Calculated properties

Task: estimate the DFT (r2SCAN) result for pyrochlore Y2Rh2O7.
Answer: mean Rh spin magnetic moment including the spin polarization it induces 1 μB

Task: estimate the DFT (r2SCAN) result for Cs2(AsF6)F2 (space group C2/m).
Answer: energy above the hull (EAH) 47 meV atom⁻¹, cohesive energy Ec 3.47 eV/atom and theoretical density 3.34 g/cc

Task: estimate the DFT (PBEsol) result for the (100) surface of Au5In2 (space group C2/c) (13.1 Å film).
Answer: specific surface energy 0.93 J/m^2

Q: What does DFT (r2SCAN) give for triclinic Lu3 O12 Y5 (space group P1, triclinic) (remark: signs depend on the cell's orientation)?
A: The electronic term of the EO tensor element r32 is 0.03 pm/V, the electronic term of the EO tensor element r11 is -0.05 pm/V, the electronic term of the EO tensor element r43 is 0.03 pm/V, the electronic term of the EO tensor element r13 is 0.00 pm/V, the electronic term of the EO tensor element r31 is 0.01 pm/V and the electronic term of the EO tensor element r62 is 0.03 pm/V.

Task: estimate the DFT (r2SCAN) result for trigonal Mg2 S3 Sr1 (space group P-3m1, trigonal) (calculated at 600 K).
Answer: ω at 50% κph accumulation (100 nm grains) 101 cm⁻¹ and ω at 90% κph accumulation (100 nm grains) 242 cm⁻¹

Q: What does r2SCAN+rVV10 give for Cs2K2BeAs2 (space group R-3m)?
A: The energy above the hull (EAH) is 23 meV atom⁻¹, the cohesive energy Ec is 2.46 eV/atom and the theoretical density is 3.15 g/cc.

Task: estimate the DFT (r2SCAN) result for tetragonal Ag2 Mg1 (space group I4/mmm, tetragonal).
Answer: calculated energy band gap 0.00 eV

Task: estimate the hybrid DFT (HSE06) result for monoclinic Co2 F6 K1 (space group C2/m, monoclinic).
Answer: calculated energy band gap 0.55 eV

Q: What does hybrid DFT (HSE06) give for rhombohedral At2 Pb1 (space group R-3m, rhombohedral)?
A: The calculated energy band gap is 2.11 eV.

Task: estimate the a dielectric-dependent hybrid+SOC result for the CaHfO3/SrSnO3 heterojunction on GdScO3(001).
Answer: Ev(CaHfO3) - Ev(SrSnO3) 0.380 eV, calculated bandgap of CaHfO3 6.71 eV and calculated bandgap of SrSnO3 4.50 eV

Q: What does DFT (r2SCAN) give for tetragonal Ca1 Co1 Ga6 (space group P4/mmm, tetragonal) (remark: metallic, and in good metals electrons carry most of the heat)?
A: The B/G is 2.10, the longitudinal acoustic velocity is 4.65 km/s, the shear wave velocity is 2.51 km/s, the vm is 2.80 km/s, the Debye temperature TD is 321 K and the theoretical minimum κL is 0.80 W/mK.

Q: What does r2SCAN+SOC give for orthorhombic Ga1 P3 Sr3 (space group Cmce, orthorhombic)?
A: The SOC-corrected r2SCAN band gap is 1.00 eV.

Q: What does PET-OMAD-S (machine-learned potential) give for rhombohedral As2 Bi1 In1 (space group R3m, rhombohedral)?
A: The E_f is 0.03 eV/atom.

Q: What does HSE06+SOC give for negative charge carriers (e⁻) in monoclinic Ge2 O5 Sr1 (space group C2/c, monoclinic)?
A: The maximum PF/τ at 300 K is 2.4 ×10¹⁰ W/(m K² s), the maximum PF/τ at 600 K is 6.8 ×10¹⁰ W/(m K² s) and the maximum PF/τ at 900 K is 12 ×10¹⁰ W/(m K² s).

Task: estimate the MACE-MPA-0 (machine-learned potential) result for Pt substituting for Ir in Ca2IrInN (space group P4/mmm) (1 in 6).
Answer: substitution energy E_sub -0.25 eV

Task: estimate the DFT (r2SCAN) result for monoclinic Li3 Np2 Sc1 Se6 (space group C2/m, monoclinic).
Answer: electron effective mass along b 0.25 m0, CB effective mass me* at 17° from the a* direction 0.52 m0 and effective electron mass at 17° to the c direction 0.83 m0

Q: What does HSE06+SOC give for monoclinic Cu3 O1 P1 Se3 (space group Cm, monoclinic)?
A: The intrinsic σ/τ along the most conductive axis at 600 K is 2.2e-05 ×10¹⁸ per Ω m s, the intrinsic σ/τ along the most conductive axis at 900 K is 0.0029 ×10¹⁸ per Ω m s, the second-largest principal value of intrinsic σ/τ at 600 K is 9.8e-06 ×10¹⁸ per Ω m s, the second-largest principal value of intrinsic σ/τ at 900 K is 0.0011 ×10¹⁸ per Ω m s, the smallest principal value of intrinsic σ/τ at 600 K is 7.8e-06 ×10¹⁸ per Ω m s and the smallest principal value of intrinsic σ/τ at 900 K is 0.00092 ×10¹⁸ per Ω m s.

Task: estimate the hybrid DFT (HSE06) result for an O vacancy in a-O-Zr-Si (16.7 at.% Zr and 16.7 at.% Si, balance O) (mean of the individual site values) (remark: this method missed its lab check; a learned potential made the glass; only 3 of 6 sites gave a value).
Answer: vertical charge transition level above the VBM, charge +2 to +1 5.20 eV, EC − Et, vertical transition +2 → +1 0.28 eV, vertical charge transition level above the VBM, charge +1 to 0 5.11 eV, EC − Et, vertical transition +1 → 0 0.38 eV, vertical charge transition level above the VBM, charge -2 to -1 4.39 eV and EC − Et, vertical transition -2 → -1 1.26 eV

Q: What does r2SCAN with HSE06 band edges give for O vacancy in KScO2 (space group R-3m) (in the growth that favours it most) (remark: further charges may be stable)?
A: The ΔEf(q = +2) with the Fermi energy at the VBM is -4.65 eV, the ΔEf(q = +1) with the Fermi energy at the VBM is -1.88 eV and the ΔEf(q = 0) with the Fermi energy at the VBM is 2.30 eV.

Q: What does hybrid DFT (HSE06) give for a P-for-Ge substitution next to a P-for-Ge substitution in zinc-blende SiGe (ordered alloy structure) (remark: P_Ge–P_Ge(0) can rearrange into a lower defect; P_Ge–P_Ge can rearrange into a lower defect)?
A: The binding energy of the complex (EF at the CBM, energy cost of separating the pair) is -0.05 eV and the binding energy of the complex (neutral defects, energy cost of separating the pair) is -0.05 eV.

Q: What does r2SCAN0 give for cubic strontium fluoride?
A: The mean atomic volume is 16.0 Å³ per atom.
Measurements on SrF2 (Fm-3m) find a volume of 16.26 Å³/atom (diffraction).

Q: What does DFT (r2SCAN) give for orthorhombic Cu5 Ti1 (space group Cmmm, orthorhombic)?
A: The g(EF) is 0.72 per eV per atom.

Q: What does r2SCAN+rVV10 give for rhombohedral Bi2 Ge2 Te5 (space group R3m, rhombohedral)?
A: The vibrational Helmholtz free energy at 50 K is 16 meV atom⁻¹, the vibrational Helmholtz free energy at 100 K is 7 meV atom⁻¹, the vibrational Helmholtz free energy at 200 K is -25 meV atom⁻¹, the vibrational Helmholtz free energy at 298 K is -69 meV atom⁻¹, the vibrational Helmholtz free energy at 600 K is -248 meV atom⁻¹ and the vibrational Helmholtz free energy at 1000 K is -545 meV atom⁻¹.

Task: estimate the hybrid DFT (HSE06) result for RbTlGa2Cl8 (space group R-3).
Answer: calculated minimum direct band gap 6.16 eV, calculated SOC-corrected band gap 5.74 eV and calculated SOC-corrected minimum direct gap 5.84 eV

Q: What does DFT (r2SCAN) give for trigonal As1 Bi1 O6 Zn1 (space group P-31c, trigonal)?
A: The calculated energy band gap is 0.00 eV.

Task: estimate the HLE17 result for B4BiAsSb2 (space group Amm2) (-1.6% biaxial strain in the (001) plane).
Answer: photon energy at which the absorption coefficient reaches 10 μm⁻¹ 2.611 eV, optical reflectivity at a wavelength of 589 nm 34.31 %, refractive index n (λ = 589 nm) 3.824, Im(ñ) at 589 nm 0.114, refractive index n (λ = 193 nm) 1.830 and Im(ñ) at 193 nm 3.104

Q: What does hybrid DFT (HSE06) give for orthorhombic Bi3 La5 O8 Se4 (space group Amm2, orthorhombic)?
A: The calculated energy band gap is 2.89 eV.

Q: What does DFT (r2SCAN) give for orthorhombic Ga3 Ge4 La2 (space group Cmce, orthorhombic)?
A: The mean atomic volume is 21.2 Å³ per atom.

Q: What does PET-OMAD-S (machine-learned potential) give for monoclinic S1 Sc2 Te2 (space group C2/c, monoclinic)?
A: The mean atomic volume is 25.1 Å³ per atom.

Q: What does hybrid DFT (HSE06) give for SnGeMo2O8 (space group Imm2) (remark: not the ground state)?
A: The highest spin moment of any atom is 1.306 μB and the mixing energy relative to SnMoO4 and GeMoO4 in the I41md structure is 7.883 meV atom⁻¹.

Q: What does hybrid DFT (HSE06) give for cubic C1 Mo3 N3 Ti1 (space group Pm-3m, cubic)?
A: The lowest optical phonon frequency at Γ (imaginary shown as negative) is -277.0 cm⁻¹.

Task: estimate the DFT (PBEsol) result for NbV5C3 (space group P31m).
Answer: mean atomic volume 11.2 Å³ per atom